Simulation summary

Calculations on tetragonal AgAl₄ (space group I4/mmm) with r2SCAN yield an E_f of 0.0 eV per atom. Calculations on monoclinic ZrPtS₄ (space group Cm) with r²SCAN-L yield a calculated band gap of 0.0 eV. Calculations on La5Al4 (space group C2/m) with r2SCAN yield a C_abs/V of a small sphere in water (400–700 nm) of 16 μm²/μm³ and a C_abs/V of a small sphere in water (700–1350 nm) of 4.3 μm²/μm³. With r2SCAN, we obtain for scheelite-type CaMoO4 (space group I41/a) a net spin moment of 0.0 Bohr magnetons per atom. Calculations on rock-salt YP (space group Fm3̄m) with r2SCAN yield an average on-site harmonic force constant for yttrium of 130 N/m and an average on-site harmonic force constant for phosphorus of 128 N/m. With r2SCAN, we obtain for trigonal TaNb₂Si₃C₆ (space group P3m1) a resistivity ρ at 300 K of 113 uOhm cm. With r2SCAN, we obtain for orthorhombic BaMg₄Zn (space group Pmma) a density of electronic states at εF of 0.50 per eV per atom. With r²SCAN+rVV10, we obtain for amorphous As₀.₃Te₀.₂₆Ge₀.₂₄S₀.₂ (remark: a learned potential made the glass; its conductivities tend to be high) a minimum thermal conductivity at room temperature (Cahill-Pohl model) of 0.31 W/(m K), a high-temperature minimum thermal conductivity (Cahill model) of 0.31 W/(m K), a longitudinal sound velocity vl of 2.53 km/s and a transverse sound velocity of 1.38 km/s. Calculations on rhombohedral Ba₄SiGe (space group R3̄m) with HSE06 yield a calculated lowest direct band-gap energy E_dir of 0.386 eV. Calculations on Mg2Ta2O7 (space group Fd-3m) with r2SCAN yield a crystallographic density Dx of 6.557 g cm⁻³, an avg. NN distance rNN of 2.025 Å, a length of lattice vector a of 10.19 Å and a ⟨d⟩ from the Mg site to its 2 NNs of 2.207 Å. Calculations on triclinic C₆H₈F₄Hg₂N₂ (space group P1̄) with r²SCAN+D3(BJ) yield an E_f of -0.5 eV per atom. Calculations on orthorhombic K₂GeAs₂ (space group Ibam) with PET-MAD-S 1.6 (machine-learned potential) yield an E_f of -0.5 eV per atom. With r²SCAN+rVV10, we obtain for ZnAlON (space group Pca21) a K0 of 180 GPa. Calculations on tetragonal Ca₃Fe₂O₅Br₂ (space group I4/mmm) with WC yield a calculated band gap of 0.0 eV. With r2SCAN, we obtain for rhombohedral MgHgS₂ (space group R3̄m) a calculated band gap of 1.9 eV. Calculations on orthorhombic Zr₂InN (space group Cmcm) with r2SCAN yield a CIE 1976 lightness of 76, a CIELAB a* of -1, a CIELAB b* of -1 and a chroma in the CIE L*a*b* colour space of 1. Calculations on cubic CaBeGe (space group F4̄3m) with TASK yield a hole effective mass (harmonic mean over directions) of 0.371 mₑ. With r²SCAN+U, we obtain for trigonal K₂BaMnV₂O₈ (space group P3̄m1) an E_f of -2.6 eV per atom. Calculations on tetragonal Pb₃SnS₂Se₂(1 1 0) (space group P4/mmm) (11.9 Å slab) with r2SCAN yield an avg. NN distance rNN of 2.729 Å, an extent of the slab's atomic coordinates along the surface normal of 9.186 Å and a minimum nearest-neighbour distance of 2.681 Å. Calculations on orthorhombic C₄H₄CuN₄O₆ (space group Pmna) with r²SCAN+rVV10 yield a cell volume per atom of 10 Å^3/atom. Experimentally, it has a volume of 10.50 Å³/atom (100 K, diffraction). With r2SCAN, we obtain for Ti3SnB (space group P63/mmc) a real part of the dielectric constant at a wavelength of 633 nm of 3.3 and an imaginary part of the dielectric function at 633 nm of 14. With r2SCAN, we obtain for the (001) surface of brookite TiO2 (space group Pbca) (ending in O over O and Ti) a surface formation energy of 1.1 J m⁻². Experimentally, TiO2 (brookite, Pbca) has a mean surface energy of 1 J/m² (calorimetry). With r2SCAN, we obtain for orthorhombic Ca₃Au₄Sn₄ (space group Immm) an E_f of -0.6 eV per atom. With TM, we obtain for tetragonal RhZn₂Al (space group I4̄m2) a cell volume per atom of 14 Å^3/atom.